Simulation summary

RS-DDH run on MgCdSeS (Pc, No. 7) finished: calculated band gap Eg = 2.95 eV
HSE run on MoS1.486Se0.514 (R3m), random alloy finished: calculated band gap Eg = 1.46 eV
r²SCAN run on Y2CF2 (P-3m1, No. 164) finished: calculated band gap Eg = 1.43 eV
HSE run on Ga3AlO6 (P-1, No. 2) finished: calculated band gap Eg = 4.63 eV; vs lab value: Al0.5Ga1.5O3 (alloy, monoclinic beta, C2/m): band gap = 5.15 eV (film, XPS energy loss onset)
HSE run on KFePdO4 (P2/m, No. 10) finished: calculated band gap Eg = 2.51 eV
HSE run on C2H18CoN2O12S2 (P-1, No. 2) finished: calculated band gap Eg = 5.04 eV
r²SCAN run on ScGeSi (Cmcm, No. 63) finished: calculated band gap Eg = 0.00 eV
r2SCAN+D3(BJ)-ATM run on Mg2ScWO6 (R3, No. 146) finished: calculated band gap Eg = 0.00 eV